r²SCAN run on La3Rh4Zn4 (space group Immm) finished: atomic volume = 19.5 Å³ per atom
r²SCAN+rVV10 run on barium nickel silicide BaNiSi (space group P4/nmm) finished: atomic volume = 26.5 Å³ per atom
OFR2 run on ZrCoAs (space group P4/nmm) finished: atomic volume = 17.4 Å³ per atom
r²SCAN run on LiCu3HfSe4 (space group P-43m) finished: atomic volume = 21.6 Å³ per atom
r²SCAN+rVV10 run on lanthanum copper antimonide LaCuSb₂ (space group P4/nmm) finished: atomic volume = 24.7 Å³ per atom
r²SCAN run on titanium technetium silicide Ti₂TcSi₂ (space group P4/mbm) finished: atomic volume = 14.4 Å³ per atom
r²SCAN run on ThSiSe (space group I4/mmm) finished: atomic volume = 23.7 Å³ per atom
r²SCAN run on intermetallic LaRhCuAl₂ (space group P4/nmm) finished: atomic volume = 18.7 Å³ per atom
GGA-PBEsol run on calcium zirconium vanadium oxide CaZrV₂O₈ (space group I-4m2) finished: atomic volume = 12.5 Å³ per atom
r²SCAN run on GeO₂ (germanium oxide) (space group I-42d) finished: atomic volume = 16.0 Å³ per atom; vs experimental value: GeO2 (P42/mnm): volume = 9.23 Å³/atom (diffraction)
LDA run on zinc mercury sulfide ZnHgS₂ (space group P2₁/m) finished: atomic volume = 21.2 Å³ per atom
r²SCAN+rVV10 run on Cs2CeY2S6 (space group C2/m) finished: atomic volume = 31.3 Å³ per atom